Calculations on Ca2Fe2O5 (dicalcium ferrite) (C2/c) with r2SCAN+U yield a cell volume per atom of 12.0 Å³ per atom. Measurements on Ca2Fe2O5 (Pnma) find a volume of 12.40 Å³/atom (diffraction). With PBE, we obtain for Bi3AsO7 (P-1) a cell volume per atom of 14.8 Å³ per atom.